DFT results

compound, space group, case, method, remark, result, lab value
trigonal SrCrAsO6, No. 149, -, r2SCAN+U, -, effective density of states in the valence band at 300 K 7.4e+19 per cm³; ΔE to next VB (same spin) 0.93 eV; energy offset to the valence-band maximum of the other spin channel 0.91 eV, -
tetragonal NbAl, No. 141, -, GAM, -, electronic DOS in a window of about ±0.4 eV centered on the Fermi energy 0.370 states/eV per atom, -
monoclinic BaIn2O4, No. 11, -, r2SCAN, -, phonon cutoff frequency 574 cm-1; highest Γ-point LO phonon wavenumber 550 cm-1; centroid of the phonon DOS 283 cm-1; θD (from mean phonon frequency) 543 K; width of the largest phonon bandgap 0 cm-1; zero-point vibrational energy (ZPVE) 52.7 meV per atom, -
(1 1 0)-oriented tetragonal GeS2 surface, No. 122, "top layer a half-occupied layer of Ge, then S, from the bulk band edges", HSE06, -, E_vac − E_VBM 7.10 eV, -
monoclinic LaBiO2Se, No. 11, at 300 K, r2SCAN, -, intragrain lattice thermal conductivity along a for a grain size of 100 nm 1.2 W m-1 K-1; lattice contribution to the thermal conductivity along b within one grain of size 100 nm 3.4 W m-1 K-1; lattice thermal conductivity along the c axis within a single 100 nm grain 2.2 W m-1 K-1, -
tetragonal Cs2PdSe8, No. 142, on the r2SCAN+rVV10 structure, an optimally tuned hybrid with r2SCAN's spin-orbit coupling, -, theoretical bandgap energy 2.47 eV, -
LuGa3, I4/mmm, -, r2SCAN, -, average volume per atom 18.5 Å³ per atom, LuGa3 (Pm-3m): volume = 18.11 Å³/atom (diffraction)
orthorhombic YNiSi3, No. 65, -, vdW-DF2, -, average volume per atom 17.5 Å³ per atom, YNiSi3 (Amm2): volume = 16.59 Å³/atom (diffraction)
orthorhombic In2SeS, No. 44, "nanosheet, 1 layer", r2SCAN+D3(BJ), -, energy of cleavage 0.26 J m-2, -
orthorhombic Cs2CoSe2, No. 72, -, r2SCAN+rVV10, -, CBM effective mass 5.00 m₀, -
KSnAs, P63mc, at 300 K, r2SCAN+rVV10, -, phononic part of the thermal conductivity 3.4 W m-1 K-1; lattice thermal conductivity κ_pure of isotopically pure material 3.5 W m-1 K-1; polycrystalline lattice thermal conductivity (100 nm grain size) 2.3 W m-1 K-1; lattice thermal diffusivity 2.7 mm²/s; isochoric heat capacity per unit volume 1.29 MJ/(m³ K); heat-capacity-weighted mean anharmonic linewidth relative to frequency (%) 1.5, -
Cu5InGe, P4/mmm, -, PBEsol, -, average volume per atom 14.0 Å³ per atom, -
monoclinic Hf3Pd4As4, No. 6, -, r2SCAN + spin-orbit coupling, "The undoped crystal's own electrons and holes change the coefficient by 10 μV/K or more up to 10²⁰ per cm³ at 300 K, up to 10²⁰ at 600 K and up to 10²¹ at 900 K, and the second set's often at heavier doping and lower temperature too. Those values, of which some even have their sign reversed, hang on the overlap, and on giving electrons and holes the same relaxation time. r2SCAN can close a real gap. HSE06 gives these bands no gap", intrinsic thermopower at 300 K with a scattering rate proportional to the density of states 17 μV K⁻¹; intrinsic thermopower at 600 K with a scattering rate proportional to the density of states 15 μV K⁻¹; intrinsic thermopower at 900 K with a scattering rate proportional to the density of states 14 μV K⁻¹, -
monoclinic Li2NiO3, No. 12, -, r2SCAN+U, -, theoretical direct gap Eg^dir 1.93 eV, -
orthorhombic Ba3Pd4As4, No. 47, -, r2SCAN, -, mean imaginary part of the interband dielectric function from 800 to 2500 nm 14, -
monoclinic CoPt, No. 12, -, r2SCAN, -, worst-axis resistivity scaling figure of merit ρ0 × λ 10.8 ×10⁻¹⁶ Ω m²; current spin polarization 50 %, -
orthorhombic Ti6Co5Ir, No. 71, +2% uniaxial strain along [010], r2SCAN, -, electronic DOS in a window of about ±0.4 eV centered on the Fermi energy 0.643 states/eV per atom; spin polarization around the Fermi energy 64.72 %; maximum spin magnetic moment on a single atom 1.478 μB; strain energy per atom 3.453 meV per atom; uniaxial normal stress (compression negative) 4.060 GPa, -
monoclinic YOF, No. 14, Y_i, r2SCAN with HSE06 band edges, further charges may be stable, trap level Et − Ev (3+/2+) 3.93 eV; trap depth Ec − Et (3+/2+) 2.73 eV; trap level Et − Ev (2+/+) 4.48 eV; trap depth Ec − Et (2+/+) 2.18 eV; trap level Et − Ev (+/0) 5.52 eV; trap depth Ec − Et (+/0) 1.14 eV, -
Heusler Ru2TiSn, No. 225, -, r2SCAN, -, CBM effective mass 1.00 m₀, -
orthorhombic Sr3PbH2, No. 63, -, r2SCAN+rVV10 shifted to the HSE06 gap, -, theoretical offset of the absorption onset above the band gap 0.38 eV; direct absorption onset at α = 10 μm⁻¹ 1.34 eV; absorption coefficient at 589 nm from direct transitions 50 per μm; ideal PCE at 0.5 μm absorber thickness (direct transitions only) 11.0 %, -
scheelite LuVO4, -, -, r2SCAN, -, frequency of the strongest Raman-active phonon 843 cm-1; percent area of the most intense Raman band 44; scattering efficiency of the strongest Raman-active phonon 950 ×10⁻⁹ per cm per sr; summed Raman efficiency ΣS_i (all peaks) 2100 ×10⁻⁹ per cm per sr; Tr(ε∞)/3 4.84, -
Sc6CS5, C2/m, -, HSE06, -, theoretical bandgap energy 0.00 eV, -
La5ScZn6, Immm, -, r2SCAN, -, average La Bader charge 1.09 e; average Sc Bader charge 1.43 e; average Zn Bader charge -1.15 e, -
triclinic Ag5AuCd4, No. 2, -, r2SCAN with the coupling to phonons, -, r2SCAN Sommerfeld coefficient 8.21 mJ/(mol K²), -
Ba3GaAs3, Pnma, -, r2SCAN+rVV10, -, average volume per atom 32.4 Å³ per atom, "volume = 32.41 Å³/atom (200 K, diffraction)"
β-NaFeO2-type CdGeN2, -, at 600 K, r2SCAN, -, cubic anharmonic force as a percentage of the harmonic force at classical thermal displacements 21; percent of heat-carrying phonon scattering due to four-phonon processes 9; coherence contribution to lattice thermal conductivity in percent 2, -
trigonal CsPbYCl6, No. 149, -, r2SCAN+rVV10, -, E above hull 58 meV per atom; E_coh 3.99 eV per atom; density 3.23 g/cc; formation energy E_f calculated with spin–orbit coupling (SOC) -2.165 eV per atom, -
CaGe4O9, C2, -, r2SCAN, signs depend on the cell's orientation, piezoelectric strain tensor component d34 -8.8 pC/N; piezoelectric strain tensor component d36 -7.2 pC/N, -
orthorhombic MgH4S2I2, No. 35, -, r2SCAN+rVV10, without LO-TO splitting, ω_max(Γ) 2569 cm-1, -
Ca2In9Sn, P4/mmm, -, r2SCAN, -, Vzz(Sn) 4.94 ×10²¹ V/m²; Sn-site field-gradient asymmetry parameter 0.00, -
hexagonal W3MoSe8, No. 187, -1.2% biaxial strain in the (0001) plane, r2SCAN+rVV10, -, εzz (z normal to the (0001) plane) 0.563 %, -
tetragonal BiCrSbO6, No. 102, -, r2SCAN+U, -, magnetic moment per atom 0.00 μB per atom, -